Simulation summary

According to PBEsol, NaLi₃Te₂ (Pn3̄m, cubic) has a volume per atom of 25 Å³ per atom.
At the r2SCAN+U+rVV10 level, chromium(II) orthosilicate (Fddd, orthorhombic) shows a volume per atom of 11 Å³ per atom. When it is measured, the volume is 10.89 Å³/atom (diffraction).
At the r²SCAN level, CuAs₂Cl (R3m, rhombohedral) shows a volume per atom of 22 Å³ per atom.
According to PBE, Ti₄Si₃Ge (P2/m, monoclinic) (+0.75% uniaxial strain along [100]) has a volume per atom of 15 Å³ per atom.
At the r²SCAN level, BaCrHO₂ (Amm2, orthorhombic) shows a volume per atom of 13 Å³ per atom.
At the r²SCAN level, CsLiBe₂As₂ (P3̄m1, trigonal) shows a volume per atom of 21 Å³ per atom.
According to r2SCAN+SOC, zirconium monotelluride (P6̄m2, hexagonal) (+1.2% uniaxial strain along [0001]) has a volume per atom of 24 Å³ per atom. Experimentally, unstrained ZrTe (P-6m2) has a volume of 23.63 Å³/atom (diffraction).
At the PET-MAD-S 1.6+D3(BJ) (machine-learned potential) level, InGaN₂ (P3m1, trigonal) shows a volume per atom of 13 Å³ per atom.
At the PBE level, Ra₄AuHg₂Tl (P4/mmm, tetragonal) shows a volume per atom of 40 Å³ per atom.
According to r²SCAN, Rb₂TlIBr₂ (P3̄m1, trigonal) has a volume per atom of 37 Å³ per atom.
At the PET-MAD-S 1.6 (machine-learned potential) level, TiPdAlAs (Pmn2₁, orthorhombic) (+1.6% uniaxial strain along [010]) shows a volume per atom of 17 Å³ per atom.
According to RPBE, germanium carbide (R3̄m, rhombohedral) has a volume per atom of 13 Å³ per atom.
At the r2SCAN+rVV10 level, HfMoSe4 (Pm) shows a volume per atom of 22 Å³ per atom.
At the PBE level, titanium monosulfide (P6̄m2, hexagonal) shows a volume per atom of 15 Å³ per atom. As measured, TiS (R-3m) has a volume of 14.86 Å³/atom (diffraction).
At the PBE level, cubic perovskite KTO (-1.2% biaxial strain in the (001) plane) shows a volume per atom of 13 Å³ per atom. Measurements on unstrained KTaO3 (Pm-3m) find a volume of 12.69 Å³/atom (298 K, diffraction).
At the r2SCAN+U level, NiVO(AsO₄) (C2/c, monoclinic) shows a volume per atom of 12 Å³ per atom.
At the PBE level, BeAlThN₃ (Cmcm, orthorhombic) shows a volume per atom of 11 Å³ per atom.
According to r²SCAN, KMoSbO₆ (Ima2, orthorhombic) has a volume per atom of 16 Å³ per atom.
At the r²SCAN level, Na₂PdO₂ (Immm, orthorhombic) shows a volume per atom of 13 Å³ per atom.
According to PET-OMat-S (machine-learned potential), BAl₂PAs₂ (P3m1, trigonal) has a volume per atom of 19 Å³ per atom.
According to r²SCAN, LiMgRhPd (P3m1, trigonal) has a volume per atom of 15 Å³ per atom.
At the r2SCAN+D4 level, PSeCl9 (Ima2) shows a volume per atom of 26 Å³ per atom.
At the r²SCAN level, Lu₃Os₄Ge₂ (P6̄2m, hexagonal) shows a volume per atom of 18 Å³ per atom.
At the r²SCAN level, GdPtIn (P-62m) shows a volume per atom of 22 Å³ per atom.
At the r²SCAN level, lithium metal (Im3̄m, cubic) (-2.25% biaxial strain in the (111) plane) shows a volume per atom of 20 Å³ per atom. Measurements on unstrained Li (Im-3m) find a volume of 21.63 Å³/atom (293 K, diffraction).
At the r²SCAN level, BaAg2Se2 (P-3m1) shows a volume per atom of 27 Å³ per atom.
At the PBEsol level, yttrium phosphide (Fm3̄m, cubic) shows a volume per atom of 22 Å³ per atom. As measured, it has a volume of 22.69 Å³/atom (diffraction).
According to r²SCAN, K₄Ge₂SiTe₆ (P2₁, monoclinic) has a volume per atom of 36 Å³ per atom.
According to PBEsol, RuZr₃N₄ (I4/mmm, tetragonal) has a volume per atom of 11 Å³ per atom.
According to r2SCAN+rVV10, KTlBi₂S₄ (P2/m, monoclinic) has a volume per atom of 27 Å³ per atom.
According to r²SCAN, Mn₅P₂Te₂ (P3̄m1, trigonal) has a volume per atom of 20 Å³ per atom.
According to r²SCAN, LiAlW₂O₈ (P2, monoclinic) has a volume per atom of 13 Å³ per atom.